Simulation summary

crystal	symmetry	case	measured	functional	cell volume per atom [Å³/atom]
C34H31NO2	P1	-	-	r2SCAN+rVV10	8.8
CsNa2As	Fm-3m	-	-	PET-OMAD-S (machine-learned potential)	28.0
VCu2Zn	P4/m	-	-	DFT-r2SCAN	12.6
FeSi2	P4/mmm	biaxially strained by -2.4% in the (001) plane	unstrained FeSi2 (P4/mmm): volume = 12.88 Å³/atom (diffraction)	DFT-PBEsol	11.8
Hg3BeTe4	I-42m	-	-	r2SCAN+rVV10	31.0
ZrS2I2	P-1	-	-	SevenNet-0+D3(BJ) (machine-learned potential)	28.8
Y4Au4SiGe3	Cm	+1.2% biaxial strain in the (010) plane	-	DFT-r2SCAN	21.1
Ba2YAgO4	P4/mmm	at 10 gigapascals	-	rSCAN	18.2
CuAu4Al	Cmmm	-	-	DFT-r2SCAN	17.1
Rb3La2UTe6	C2/m	-	-	r2SCAN+rVV10	40.0
Zr3ReAl3Si2	P-62m	-	-	PET-OMAD-S (machine-learned potential)	16.9
LiMgInO3	Imm2	-	-	DFT-PBEsol	10.3
In3GaN4	I-42m	-	-	DFT-PBEsol	14.4
sphalerite ZnTe	-	-	volume = 28.22 Å³/atom (diffraction)	SOGGA	27.6
CuAu-ordered GaAlN2	-	at 10 gigapascals	-	DFT-PBEsol	10.4
InAlP2	I-42d	biaxially strained by +3% in the (001) plane	-	PET-OMat-S (machine-learned potential)	24.0